Simulation summary

Calculations on LiMn4Al8 (I4/mmm) with r2SCAN yield a mass density of 3.67 g/cm3, a decomposition energy (negative if stable) of 61 meV per atom, a cohesive energy per atom of 3.53 eV/atom and an electronic density of states at the Fermi level N(EF) of 0.50 per eV per atom.

With r²SCAN+rVV10, we obtain for NaMoOCl5 (P1) a mass density of 2.66 g/cm3, a decomposition energy (negative if stable) of 69 meV per atom and a cohesive energy per atom of 3.52 eV/atom.

With r2SCAN, we obtain for potassium aluminate (I-42d) an electronic dielectric constant of 2.58, a frequency of the lowest-lying optical mode of 103 cm⁻¹, an ω_max(Γ) with LO–TO splitting of 936 cm⁻¹ and a polar coupling factor 1/ε(∞) − 1/ε(0) of 0.264.

With r2SCAN, we obtain for CaAuGa (Pnma) a mass density of 8.01 g/cm3, a decomposition energy (negative if stable) of 7 meV per atom, a cohesive energy per atom of 3.55 eV/atom and an electronic density of states at the Fermi level N(EF) of 0.41 per eV per atom.

With r2SCAN, we obtain for Ni4BeB (P4/mcc) a mean atomic volume of 8.9 Å^3/atom.

With optB86b-vdW, we obtain for 1T-titanium diselenide a magnetic moment per atom of 0.00 μB/atom.

Calculations on Mn2Ir4ZnGa (R-3m) with r²SCAN with spin-orbit coupling, self-consistent yield a magnetic anisotropy constant K (r²SCAN, self-consistent) of 17.42 MJ/m³ and a magnetocrystalline anisotropy energy per magnetic site in r2SCAN with self-consistent spin-orbit coupling of 5.972 meV.

Calculations on barium imide (I4mm) with HSE06 yield a calculated Eg^dir of 2.71 eV.

Calculations on La4Fe3O12 (C2) with r²SCAN+U (remark: the magnetic order is undecided) yield a magnetic moment per atom of 0.11 μB/atom.

Calculations on P2S (C2221) with the Bethe-Salpeter equation (on r²SCAN's bands) yield a BSE binding energy of the lowest singlet exciton of 0.505 eV, an energy offset ΔE of the lowest optically bright exciton from the lowest singlet state of 16 meV, a splitting between the lowest singlet and the first non-dark singlet of 0.000 meV, a total oscillator strength of the lowest bright exciton of 0.16 per nm³ and an exciton singlet–triplet splitting of 256.2 meV.

With PBE0, we obtain for normal spinel magnesium orthotitanate (Fd-3m) a magnetic moment per atom of 0.00 μB/atom.

With r2SCAN, we obtain for La2BrCl2 (C2/m) a mass density of 4.40 g/cm3, a decomposition energy (negative if stable) of 18 meV per atom and a cohesive energy per atom of 4.45 eV/atom.

Calculations on LaRhSi (P2_13) with isotropic Eliashberg theory in PBEsol yield an isotropic Eliashberg Tc of 0.0 K. Measurements on it find a superconducting temperature of 4.35 K (cubic).

With r²SCAN+U+rVV10, we obtain for VReBr2Cl4 (C2) a largest local moment of 2.39 Bohr magnetons, a Js of 0.00 T and an energy by which FM order is favored over the best competing order of -52 meV per magnetic atom.

Calculations on KIrIn5 (P4/mmm) with r2SCAN yield a mass density of 7.74 g/cm3, a decomposition energy (negative if stable) of 120 meV per atom, a cohesive energy per atom of 3.03 eV/atom and an electronic density of states at the Fermi level N(EF) of 0.42 per eV per atom.

Calculations on LaOsPtP2 (P4/nmm) with r2SCAN yield an E_form of -1.01 eV/atom.

Calculations on diamond-cubic germanium (Fd-3m) (-0.75% biaxial strain in the (001) plane) with PBEsol yield a polycrystalline transverse sound velocity of 3.024 km/s and an elastic Debye temperature θD of 352.4 K. When unstrained Ge (Fd-3m) is measured, the transverse speed of sound is 3.26 km/s and the Debye temperature is 374 K.

With PET-MAD-S 1.6 (machine-learned potential), we obtain for fluorite cadmium fluoride (-2% uniaxial strain along [001]) a mean atomic volume of 12.9 Å^3/atom. When unstrained CdF2 (Fm-3m) is measured, the volume is 13.03 Å³/atom (diffraction).

With PBEsol, harmonic, we obtain for TiRuTe (F-43m) (element: Te) a lowest Γ-point optical phonon frequency (PBEsol, negative if imaginary) of 209 cm⁻¹, a GGA-PBEsol frequency of the top Gamma-point phonon excluding the LO shift of 236 cm⁻¹, a lowest phonon frequency at cell-doubling q-points (PBEsol, negative if imaginary) of 101 cm⁻¹, a PBEsol minimum phonon frequency ω_min (negative if imaginary, otherwise set to 0) of 0 cm⁻¹, an upper edge of the PBEsol phonon spectrum of 301 cm⁻¹ and an average phonon wavenumber in GGA-PBEsol of 191 cm⁻¹.

With PBEsol, we obtain for KSbB2O6 (Cc) a fully quasi-harmonic average linear thermal expansivity at 300 K using the PBEsol functional of 13.5 10⁻⁶/K and a magnitude ratio of negative to positive mode contributions to the CTE at 300 K (PBEsol) of 0.0 %.

With r2SCAN, we obtain for LiZn3BO5 (P1) an E_form of -1.95 eV/atom.

With r²SCAN+U, we obtain for BiMnO(PO4) (P21/c) a mean atomic volume of 13.5 Å^3/atom. Experimentally, it has a volume of 13.35 Å³/atom (diffraction).

Calculations on NbMoCSi (P3m1) with PBEsol yield an electronic density of states near the Fermi level (within about 0.2 eV) of 0.696 states/eV per atom, a mean magnitude of the group velocity on the Fermi surface of 2.748 10⁵ m/s, a VRH shear modulus G of 77.15 GPa, a Hill Young's modulus EH of 209.1 GPa, a second-order elastic constant C11 of 288.5 GPa and a second-order elastic constant C12 of 229.0 GPa.

Calculations on TiTaCN (P4/mmm) (on the lattice of TiHfCN) with PBEsol yield an electronic density of states near the Fermi level (within about 0.2 eV) of 0.367 states/eV per atom, a mean magnitude of the group velocity on the Fermi surface of 7.535 10⁵ m/s, an intraband plasma frequency ωp (isotropic average) of 7.302 eV, an ωp (basal plane) of 7.380 eV, a bare c-axis plasma frequency ωp,c of 7.144 eV and a ρ0λ averaged over transport directions of 7.336 10⁻¹⁶ Ω m².

Calculations on CaIrO2S (P4/mmm) with AM05 yield an electronic density of states near the Fermi level (within about 0.2 eV) of 0.743 states/eV per atom.

Calculations on WVC2 (P-6m2) with PET-OMAD-S (machine-learned potential) (remark: without LO-TO splitting) yield a highest Γ-point phonon frequency of 781 cm⁻¹.

Calculations on Na8Pd3As (P3m1) (no spin) with r2SCAN yield a mean atomic volume of 27.7 Å^3/atom.

With r²SCAN+rVV10, we obtain for Rb5LiO2S (P4/mmm) a mean atomic volume of 29.6 Å^3/atom.

Calculations on L12 LaPd3 (Pm-3m) with r2SCAN yield a lowest zone-center optical phonon frequency (negative if imaginary) of 94.24 cm⁻¹, an electron-phonon mass enhancement parameter λ of 0.123 and an electron mean free path λ (300 K) of 25.99 nm.

With r2SCAN, we obtain for CaGaSn (P63/mmc) a mass density of 4.95 g/cm3, a decomposition energy (negative if stable) of -21 meV per atom, a cohesive energy per atom of 3.32 eV/atom and an electronic density of states at the Fermi level N(EF) of 0.10 per eV per atom.

With PBEsol, we obtain for LuBSe3 (R-3c) a directionally averaged long-wavelength refractive index of 2.728.

With HSE06, we obtain for CrOF2 (C2/c) an Eg (HSE06) of 0.54 eV.